| crystal | symmetry | method | average volume per atom [Å3/atom] | experiment |
|---|---|---|---|---|
| LiV3O6 | P21/c | r²SCAN | 9.3 | - |
| NbRuRhGa | No. 99 | PET-OMat-S (machine-learned potential) | 15.1 | - |
| Al4PAs3 | I-42m | PBEsol | 22.3 | - |
| wurtzite aluminium nitride | No. 186 | PET-OMat-S (machine-learned potential) | 10.6 | volume = 10.43 Å³/atom (diffraction) |
| ZnBr2 | R-3m | PET-OMAD-S+D3(BJ) (machine-learned potential) | 23.3 | ZnBr2 (I41/acd): volume = 29.42 Å³/atom (diffraction) |
| CuSeCl | No. 12 | r2SCAN+rVV10 | 23.0 | - |
| antifluorite dilithium telluride | No. 225 | r²SCAN | 23.1 | volume = 22.93 Å³/atom (diffraction) |
| Ba3GeTeS4 | No. 160 | r²SCAN | 32.2 | - |